Computed values

- rhombohedral Rh₂CoPtAl₄ intermetallic (space group #166), (0001) plane strained biaxially by -1%: PBEsol+DMFT electronic heat capacity coefficient γ 27.896 mJ/(mol K²)
- orthorhombic LaNiO₃ (lanthanum nickel oxide) (space group #74): PBEsol+DMFT electronic heat capacity coefficient γ 9.600 mJ/(mol K²); vs measured: LaNiO3 (R-3c): Sommerfeld coefficient 11.7 mJ/(mol K²) (on a single crystal)
- tetragonal CoRh₆Pt intermetallic (space group #123): PBEsol+DMFT electronic heat capacity coefficient γ 49.280 mJ/(mol K²)
- tetragonal Sc₂IrCo intermetallic (space group #123), P4/mmm-ordered, unlike-pair fraction 33%: PBEsol+DMFT electronic heat capacity coefficient γ 5.684 mJ/(mol K²)
- orthorhombic Ta₂NbAl₉ intermetallic (space group #69): PBEsol+DMFT electronic heat capacity coefficient γ 4.38 mJ/(mol K²)
- hexagonal ordered V₂Si₀.₅Sn₀.₅C (space group #187): PBEsol+DMFT electronic heat capacity coefficient γ 8.172 mJ/(mol K²)
- trigonal Ba₃Nb₂SnO₉ (barium niobium tin oxide) (space group #164), (101̄0) plane strained biaxially by +2%: PBEsol+DMFT electronic heat capacity coefficient γ 24.66 mJ/(mol K²)
- orthorhombic Co₄Ni₄N (cobalt nickel nitride) (space group #25), (2,2) superlattice: PBEsol+DMFT electronic heat capacity coefficient γ 140.94 mJ/(mol K²)
- tetragonal Ti₂Au intermetallic (space group #139): PBEsol+DMFT electronic heat capacity coefficient γ 3.318 mJ/(mol K²)
- TaNiGa (space group P-6m2), (11-20) surface, 4.1 Å film: PBEsol+DMFT electronic heat capacity coefficient γ 5.241 mJ/(mol K²)
- TiHg (space group Pmma), on the lattice of TiAu: PBEsol+DMFT electronic heat capacity coefficient γ 8.100 mJ/(mol K²)
- tetragonal Rh₅Au₄ intermetallic (space group #139): PBEsol+DMFT electronic heat capacity coefficient γ 55.287 mJ/(mol K²)